Computed values

| crystal | space group | case | method | remark | result | experiment |
|---|---|---|---|---|---|---|
| Ga4SiO8 | C2/m | calculated at 300 K | r2SCAN | - | median speed (heat carriers along the best direction) 3.0 km/s; median lifetime (heat carriers along the best direction) 6.3 ps | - |
| amorphous Se45S40Te10As5 | - | - | r2SCAN with HSE06's shift | a learned potential made the glass | refractive index at 1550 nm 2.670 | - |
| lanthanum scandium rhodium antimonide La2ScRh4Sb3 | P-4m2 | - | r2SCAN | metallic, and in good metals electrons carry most of the heat | bulk over shear modulus 4.29; longitudinal sound speed 4.26 km/s; transverse sound speed 1.80 km/s; mean sound speed 2.03 km/s; Debye temperature 217 K; minimum lattice thermal conductivity 0.56 W/(m K) | - |
| ZrB12 (110) (Fm-3m)/MgO (100) (Fm-3m) stack | - | - | r2SCAN+rVV10 | - | shortest distance across 1.52 Å; interface dipole 3.37 eV | - |
| zirconium tin germanide ZrSnGe | I41/amd | - | r2SCAN | - | density 7.59 g/cm³; energy above competing phases 99 meV/atom; cohesive energy 4.76 eV/atom; states at Fermi level 0.25 per eV per atom | - |
| Tl3IF2 | P21/m | - | r2SCAN+rVV10 | - | electrons per atom (filled shells, F 2p) 5.6; band centre from the valence band top (filled shells, F 2p) -3.56 eV | - |
| calcium silver fluoride CaAg2F8 | P4/mcc | - | HSE06 | - | theoretical least direct gap 3.52 eV; theoretical band gap with spin-orbit coupling 3.41 eV | - |
| barium scandium tantalum oxide Ba2ScTaO6 | P4/mmm | - | HSE06 | - | theoretical band gap 4.47 eV | Ba2ScTaO6 (Fm-3m): band gap = 4.66 eV (powder, diffuse reflectance) |